Computed values

Task: estimate the r2SCAN result for orthorhombic Al1 Sc5 (Cmmm, no. 65).
Answer: energy above hull (E_hull) 56 meV/atom, cohesive energy Ec 4.10 eV per atom, DOS at the Fermi level 0.54 per eV per atom, bare Sommerfeld coefficient 7.68 mJ/(mol K²) and density ρ 3.03 g/cm^3

Q: What does r2SCAN give for hexagonal ordered CaSe0.5Te0.5 (P-6m2, no. 187)?
A: The lowest zone-centre optic mode frequency (negative when imaginary) is 70.38 cm⁻¹, the average linear CTE at 300 K is 11.64 ×10⁻⁶ K⁻¹, the basal-plane linear expansion coefficient α⊥ at 300 K is 9.606 ×10⁻⁶ K⁻¹, the c-axis coefficient of thermal expansion (CTE) at 300 K is 15.72 ×10⁻⁶ K⁻¹, the mean Gruneisen parameter ⟨γ⟩ (300 K) is 1.097 and the isobaric heat capacity at 300 K is 48.46 J/(mol K).

Q: What does r2SCAN+rVV10 give for SbSBr (Pnma)?
A: The constant-volume heat capacity (Cv, 50 K) is 31.8 J/(mol K), the constant-volume heat capacity (Cv, 100 K) is 51.9 J/(mol K), the constant-volume heat capacity (Cv, 200 K) is 66.6 J/(mol K), the constant-volume heat capacity (Cv, 298 K) is 70.8 J/(mol K), the constant-volume heat capacity (Cv, 600 K) is 73.8 J/(mol K) and the constant-volume heat capacity (Cv, 1000 K) is 74.4 J/(mol K).

Task: estimate the PET-MAD, harmonic, at constant volume, on a structure that the potential relaxed and DFT didn't result for tetragonal Ag1 Hf1 Sn2 (P4/nmm, no. 129).
Answer: harmonic vibrational heat capacity at T = 298 K using a machine-learning force field (MLFF) 97.2 J/(mol K)

Task: estimate the r2SCAN+rVV10 result for rhombohedral ordered Mg0.2Cd0.8Te (R3m, no. 160).
Answer: constant-volume heat capacity (Cv, 50 K) 25.0 J/(mol K), constant-volume heat capacity (Cv, 100 K) 39.0 J/(mol K), constant-volume heat capacity (Cv, 200 K) 46.6 J/(mol K), constant-volume heat capacity (Cv, 298 K) 48.4 J/(mol K), constant-volume heat capacity (Cv, 600 K) 49.4 J/(mol K) and constant-volume heat capacity (Cv, 1000 K) 49.8 J/(mol K)

When B2 Nd1 Ru3 (P6/mmm) is measured, the volume is 13.32 Å³/atom (diffraction).
Q: What does PET-OMat, anharmonic (SCPH), at 300 K, on a structure that the potential relaxed and DFT didn't give for hexagonal B2 Nd1 Ru3 (P6/mmm, no. 191) (temperature: 300)?
A: The V(300 K) from SCPH with an ML potential is 13.71 A^3/atom and the MLP-based SCPH phonon entropy Sph at 300 K is 169.2 J/(mol K).

Q: What does PBEsol+DMFT give for the rhombohedral Co4 Ir3 (11-20) surface (R-3m, no. 166) (3.9 Å film)?
A: The Sommerfeld coefficient γ is 130.27 mJ/(mol K²).

Q: What does r2SCAN+rVV10 give for RbNp2Cl8 (P-1)?
A: The energy above hull (E_hull) is 1 meV/atom, the cohesive energy Ec is 4.30 eV per atom, the DOS at the Fermi level is 0.51 per eV per atom, the bare Sommerfeld coefficient is 13.1 mJ/(mol K²), the density ρ is 4.94 g/cm^3 and the E_form (SOC) is -2.351 eV per atom.

Q: What does r2SCAN give for orthorhombic Cu1 Pt1 Si1 (Pnma, no. 62)?
A: The energy above hull (E_hull) is 70 meV/atom, the cohesive energy Ec is 5.14 eV per atom, the DOS at the Fermi level is 0.28 per eV per atom, the bare Sommerfeld coefficient is 1.95 mJ/(mol K²), the density ρ is 11.05 g/cm^3 and the E_form (SOC) is -0.379 eV per atom.

Task: estimate the r2SCAN result for rhombohedral Ni19 Y5 (R-3m, no. 166).
Answer: energy above hull (E_hull) 0.0 meV/atom, cohesive energy Ec 4.87 eV per atom, DOS at the Fermi level 0.71 per eV per atom, bare Sommerfeld coefficient 40.1 mJ/(mol K²) and density ρ 7.89 g/cm^3

Experiment gives Co1 Si1 (P213) a Sommerfeld coefficient of 1 mJ/(mol K²) (at a low temperature, from the heat capacity, on a single crystal).
Task: estimate the PBEsol+DMFT result for orthorhombic Co1 Si1 (Pnma, no. 62) (-0.5% uniaxial strain along [010]).
Answer: Sommerfeld coefficient γ 4.590 mJ/(mol K²)

Q: What does r2SCAN give for cubic Bi1 Cu1 Sn1 (F-43m, no. 216)?
A: The energy above hull (E_hull) is 162 meV/atom, the cohesive energy Ec is 2.98 eV per atom, the DOS at the Fermi level is 0.35 per eV per atom, the bare Sommerfeld coefficient is 2.46 mJ/(mol K²), the density ρ is 8.91 g/cm^3 and the E_form (SOC) is 0.190 eV per atom.

Q: What does r2SCAN give for hexagonal Nb1 Pt1 Zn1 (P6_3/mmc, no. 194)?
A: The energy above hull (E_hull) is 0.0 meV/atom, the cohesive energy Ec is 5.12 eV per atom, the DOS at the Fermi level is 0.38 per eV per atom, the bare Sommerfeld coefficient is 2.67 mJ/(mol K²), the density ρ is 12.81 g/cm^3 and the E_form (SOC) is -0.579 eV per atom.

Q: What does r2SCAN give for trigonal Ir1 Mg1 O6 Ru1 (P-31c, no. 163)?
A: The constant-volume heat capacity (Cv, 50 K) is 13.5 J/(mol K), the constant-volume heat capacity (Cv, 100 K) is 49.5 J/(mol K), the constant-volume heat capacity (Cv, 200 K) is 123.3 J/(mol K), the constant-volume heat capacity (Cv, 298 K) is 165.6 J/(mol K), the constant-volume heat capacity (Cv, 600 K) is 207.0 J/(mol K) and the constant-volume heat capacity (Cv, 1000 K) is 217.8 J/(mol K).

Task: estimate the r2SCAN+rVV10 result for monoclinic As4 Ba3 Ca2 (C2/m, no. 12).
Answer: energy above hull (E_hull) 51 meV/atom, cohesive energy Ec 3.92 eV per atom, DOS at the Fermi level 0.03 per eV per atom, bare Sommerfeld coefficient 0.63 mJ/(mol K²) and density ρ 4.53 g/cm^3

Task: estimate the r2SCAN result for L21 Cu2ZrIn.
Answer: constant-volume heat capacity (Cv, 50 K) 35.6 J/(mol K), constant-volume heat capacity (Cv, 100 K) 72.0 J/(mol K), constant-volume heat capacity (Cv, 200 K) 91.2 J/(mol K), constant-volume heat capacity (Cv, 298 K) 96.0 J/(mol K), constant-volume heat capacity (Cv, 600 K) 98.8 J/(mol K) and constant-volume heat capacity (Cv, 1000 K) 99.6 J/(mol K)

Q: What does PBEsol+DMFT give for tetragonal Fe1 Si2 Ta2 (P4/mbm, no. 127) (at 6 GPa)?
A: The Sommerfeld coefficient γ is 2.340 mJ/(mol K²).

Task: estimate the r2SCAN result for tetragonal Nb7 Ru1 (I4/mmm, no. 139).
Answer: energy above hull (E_hull) 0.0 meV/atom, cohesive energy Ec 6.56 eV per atom, DOS at the Fermi level 0.77 per eV per atom, bare Sommerfeld coefficient 14.56 mJ/(mol K²) and density ρ 9.00 g/cm^3

Task: estimate the r2SCAN+U+rVV10 result for trigonal Br9 Cd1 Cs3 Cu2 (P-3m1, no. 164).
Answer: energy above hull (E_hull) 40 meV/atom, DOS at the Fermi level 0.28 per eV per atom, bare Sommerfeld coefficient 9.8 mJ/(mol K²) and density ρ 5.12 g/cm^3

Task: estimate the r2SCAN result for tetragonal La5 Sb1 Zn2 (I4/mcm, no. 140).
Answer: energy above hull (E_hull) 26 meV/atom, cohesive energy Ec 3.70 eV per atom, DOS at the Fermi level 0.79 per eV per atom, bare Sommerfeld coefficient 14.96 mJ/(mol K²), density ρ 6.38 g/cm^3 and E_form (SOC) -0.553 eV per atom

Task: estimate the r2SCAN result for hexagonal Fe1 Mn1 Si1 (P-62m, no. 189).
Answer: S_vib at 50 K 3.3 J/(mol K), S_vib at 100 K 16.8 J/(mol K), S_vib at 200 K 48.0 J/(mol K), S_vib at 298 K 72.6 J/(mol K), S_vib at 600 K 121.2 J/(mol K) and S_vib at 1000 K 158.7 J/(mol K)

Task: estimate the r2SCAN result for PrMn2Ge2 (I4/mmm).
Answer: energy above hull (E_hull) 0.0 meV/atom, DOS at the Fermi level 0.45 per eV per atom, bare Sommerfeld coefficient 5.25 mJ/(mol K²), density ρ 6.83 g/cm^3 and total moment (4f moments not included) 0.00 μB per formula unit

Q: What does PBEsol give for Be5Hf (P6/mmm)?
A: The lowest zone-centre optic mode frequency (negative when imaginary) is 246.6 cm⁻¹, the average linear CTE at 300 K is 8.655 ×10⁻⁶ K⁻¹, the mean Gruneisen parameter ⟨γ⟩ (300 K) is 1.239, the isobaric heat capacity at 300 K is 103.20 J/(mol K) and the entropy at 298.15 K is 84.54 J/(mol K).

Task: estimate the r2SCAN+rVV10 result for non-crystalline Si-Sr-O-N (cation ratio Si:Sr = 95:5, N/(N+O) = 0.48) (remark: a learned potential made the glass).
Answer: lattice vibrational entropy at 300 K 1.46 k_B per atom and zero point energy EZP 106 meV/atom